Task: estimate the DFT (r2SCAN) result for MnCo3Ge2 (P-3m1).
Answer: modulus of rigidity 66 GPa

Task: estimate the DFT (r2SCAN) result for CaGdCuSe2S (Cmcm).
Answer: ⟨q_Bader⟩(Ca) 1.54 e, ⟨q_Bader⟩(Gd) 1.84 e, ⟨q_Bader⟩(Cu) 0.33 e, ⟨q_Bader⟩(Se) -1.21 e and ⟨q_Bader⟩(S) -1.28 e

Q: What does GW (G0W0 from r²SCAN) give for K2AlF5 (P4/mmm)?
A: The calculated min. direct gap is 11.60 eV, the renormalisation factor Z at the valence-band maximum is 0.83 and the QP renormalization factor Z_CBM is 0.92.

Q: What does DFT-PBEsol give for In4GaAl3Sb8 (I-4m2)?
A: The lowest optical phonon frequency at Γ (imaginary shown as negative) is 32.05 cm-1, the mean κ_lat (T = 300 K) is 11.62 W/(m·K), the phonon thermal conductivity κph in the plane normal to c at 300 K is 11.79 W/(m·K), the κL along the c axis at 300 K is 11.26 W/(m·K) and the mean κ_lat of the monoisotopic crystal at T = 300 K is 11.68 W/(m·K).

Task: estimate the DFT (r2SCAN) result for TlAu(IO3)4 (C2).
Answer: average atomic basin volume of thallium from Bader analysis 28.6 Å^3, average atomic basin volume of gold from Bader analysis 19.2 Å^3, average atomic basin volume of iodine from Bader analysis 16.9 Å^3 and average atomic basin volume of oxygen from Bader analysis 15.4 Å^3

Q: What does r²SCAN+rVV10 with HSE06 band edges give for a Sc2Se3(001)/TaRuSb(110) heterostructure?
A: The valence band step from TaRuSb to Sc2Se3 is -0.44 eV and the conduction band step from TaRuSb to Sc2Se3 is -0.44 eV.

Q: What does DFT (r2SCAN) give for a (11-24) slab of AcPdSi (P63/mmc)?
A: The electron work function is 3.3 eV.

Task: estimate the CHGNet 0.3.0+D3(BJ) (machine-learned potential) result for SO2 (P21) (at 3 GPa) (remark: without LO-TO splitting).
Answer: ω_max(Γ) 1182 cm-1
As measured, SO2 (Aea2) at ambient pressure has a highest zone-centre phonon of 1322 cm⁻¹ (infrared absorption).

Q: What does DFT (r2SCAN) give for Rb3(O2)F5 (Cc)?
A: The net magnetization is 0.0 Bohr magnetons per atom.

Q: What does DFT (r2SCAN) give for Sr8AgZn2 (C2/m)?
A: The modulus of rigidity is 8.5 GPa, the elastic modulus (E) is 21.9 GPa, the Poisson's ratio (μ) is 0.29, the density is 3.52 g cm⁻³, the incompressibility K is 16.8 GPa and the AU is 0.68.

Task: estimate the DFT (r2SCAN) result for a self-trapped electron in Ag2TiF6 (P42/mnm).
Answer: EST 0.77 eV, energy level below the conduction band minimum 1.68 eV, structural distortion energy ΔE_dist 0.91 eV and hopping energy barrier E_hop 0.24 eV

Task: estimate the r²SCAN+D3(BJ) result for TiV3In2Si2 (P3m1).
Answer: net magnetization 0.2 Bohr magnetons per atom

Task: estimate the DFT (r2SCAN) result for PdCuAu14 (P4/mmm).
Answer: occupation n_4d per Pd atom 9.5, DOS-weighted average of E − EF over occupied Pd 4d states -2.28 eV, occupation n_3d per Cu atom 9.8, DOS-weighted average of E − EF over occupied Cu 3d states -2.30 eV, occupation n_5d per Au atom 9.8 and DOS-weighted average of E − EF over occupied Au 5d states -4.30 eV

Q: What does DFT (r2SCAN) give for CuGaO2 (I-42d)?
A: The formation energy from the elements is -1.3 eV atom⁻¹.

Q: What does DFT-PBEsol give for rock-salt HgO (Fm-3m) (at 4 GPa)?
A: The calculated band gap is 0.0 eV.
Experimentally, HgO (Pnma) at ambient pressure has a band gap of 2.21 eV (300 K).

Q: What does r²SCAN with HSE06 band edges give for O vacancy in Sr2O(CN2) (R-3m) (remark: further charges may be stable)?
A: The E_ZPL (electron capture, initial charge +2) is 3.20 eV, the lattice relaxation energy for electron capture by the +2 charge state is 1.03 eV, the average phonon energy for electron capture in charge state +2 is 39 meV, the lower-bound Huang-Rhys factor for capture of an electron by the defect with charge +2 is 26.2, the classical barrier for nonradiative electron capture in the +2 charge state is 1.14 eV and the emission maximum assuming radiative electron capture by a center of charge +2 is 2.17 eV.

Task: estimate the DFT (r2SCAN) result for La15Mg4In (P4/mmm).
Answer: real part of the relative permittivity at 633 nm -17 and imaginary part of the dielectric constant at a wavelength of 633 nm 22

Q: What does r²SCAN+rVV10 give for K4Dy3PuS8 (R-3m)?
A: The formation energy from the elements is -2.1 eV atom⁻¹.

Q: What does HSE06 + spin-orbit coupling give for Ag2ZnSiTe4 (I-4)?
A: The thermoelectric power of the undoped crystal parallel to the a axis at 900 K is -227 μV K⁻¹ and the intrinsic c-axis thermopower at 900 K is -8 μV K⁻¹.

Task: estimate the r²SCAN+rVV10 result for KTmMgBr6 (P-31c).
Answer: electron mass m* in the basal (ab) plane 1.4 mₑ and electron effective mass along the c axis 7.2 mₑ

Q: What does DFT (r2SCAN) give for V2Fe3Ge2 (R3m) (at 600 K)?
A: The phonon frequency at 50% of cumulative κ_lat (grain size 100 nm) is 125 cm-1 and the phonon frequency at 90% of cumulative κ_lat (grain size 100 nm) is 267 cm-1.

Task: estimate the B3LYP result for LaCoGe3 (I4mm).
Answer: m_spin(Co) 0.00 μ_B

Task: estimate the DFT (r2SCAN) result for Sc3O (P63/mcm).
Answer: elastic tensor component C11 153 GPa, elastic tensor component C12 64.9 GPa, elastic tensor component C13 36.3 GPa, elastic tensor component C33 200 GPa and elastic tensor component C44 57.0 GPa

Q: What does r²SCAN+rVV10 give for Mo2N(001)/CrN(100)?
A: The shortest nearest-neighbor distance across the interface is 2.08 Å and the potential step due to the interface dipole is 0.367 eV.

Task: estimate the DFT (r2SCAN) result for CsKS (P42/mmc) (remark: without LO-TO splitting).
Answer: ω_max(Γ) 179 cm-1

Q: What does DFT (r2SCAN) give for Cd2BeTe3 (Cmc21)?
A: The atomic volume is 30 Å³ per atom.

Task: estimate the r²SCAN+rVV10 result for C14H15NO5S (Cc).
Answer: energy separation ΔE to the next valence band 0.00 eV

Q: What does r²SCAN+rVV10 give for C10H4N2S4 (P21/c)?
A: The energy above hull (E_hull) is 367 meV per atom, the cohesive energy of the solid is 5.16 eV atom⁻¹ and the density is 1.73 g cm⁻³.

Q: What does hybrid DFT (HSE06) give for the Te 3d5/2 core level of hexagonal GeSb4Te7 (P-3m1)?
A: The binding energy with respect to the top of the valence band is 569.53 eV.

Task: estimate the r²SCAN+rVV10 result for SrSnS2 (P21/c) (at 300 K).
Answer: a-axis lattice thermal conductivity 2.7 W/(m·K), b-axis lattice thermal conductivity 1.6 W/(m·K) and lattice thermal conductivity along the c axis 2.8 W/(m·K)

Q: What does r²SCAN + spin-orbit coupling give for holes in NaInW2O8 (P2/c)?
A: The Seebeck coefficient α for a doping density of 1e+18/cm³ at 300 K is 720 μV K⁻¹, the Seebeck coefficient α for a doping density of 1e+19/cm³ at 300 K is 521 μV K⁻¹, the Seebeck coefficient α for a doping density of 1e+20/cm³ at 300 K is 324 μV K⁻¹ and the Seebeck coefficient α for a doping density of 1e+21/cm³ at 300 K is 131 μV K⁻¹.

Task: estimate the DFT (r2SCAN) result for Zr2Cu2In (P4/mbm).
Answer: 450 nm reflectance 50 %, 550 nm reflectance 55 %, 633 nm reflectance 53 % and 650 nm reflectance 52 %